With r2SCAN+rVV10, we obtain for ZnC2O4N4H6 [Pc, no. 7] a field gradient Vzz (Zn) of 7.85 ×10²¹ V/m², a field gradient's asymmetry (Zn) of 0.74, a quadrupole coupling size (Zn) of 23.2 MHz and a highest NQR line (Zn) of 6.40 MHz. Calculations on Si2 V1 [Fddd, no. 70] with r2SCAN yield a bulk modulus of 185 GPa. In the lab, Si2 V1 (P6222) shows a bulk modulus of 167.2 GPa (single crystal, Hill average of measured single-crystal elastic constants). With HSE06, we obtain for Ag2 Cu1 O4 Ru1 [P2/m, no. 10] (remark: doubtful) a largest spin moment on one atom of 1.574 μB. With r2SCAN, we obtain for Cu2 Gd1 La3 O8 [P4mm, no. 99] an electron density of states mass of 1.5 m_e, an effective density of conduction states at 300 K of 4.5e+19 per cm³, a distance to the next conduction band of its spin of 0.16 eV, a hole mass of 0.52 m_e, a hole density of states mass of 1.7 m_e and an effective density of valence states at 300 K of 5.5e+19 per cm³. Calculations on Ag2 Cd1 Ge1 Se1 Te3 [Cm, no. 8] (gap: G0W0, wavelength: 248, period: 100, width: 30, height: 150) with r2SCAN+rVV10 with the gap of G₀W₀@r2SCAN, with independent particles yield a film's refractive index n at 248 nm of 2.42 and a film's extinction coefficient k at 248 nm of 1.81. With MACE-MPA-0 (machine-learned potential), we obtain for Ba1 Lu1 P2 Pd2 [C2/m, no. 12] a volume of 21 Å³ per atom. Calculations on F6 Mn1 Sr2 [P4_2/mnm, no. 136] with r2SCAN+U yield an energy above hull of 104 meV/atom and a density of 3.71 g/cm³. Calculations on a dilute Fe solute in phi-Mn3Al10 with r2SCAN (remark: it replaces Mn; with a chemical potential of -0.93 eV for the replaced atom) yield a heat of solution from its element of -0.91 eV.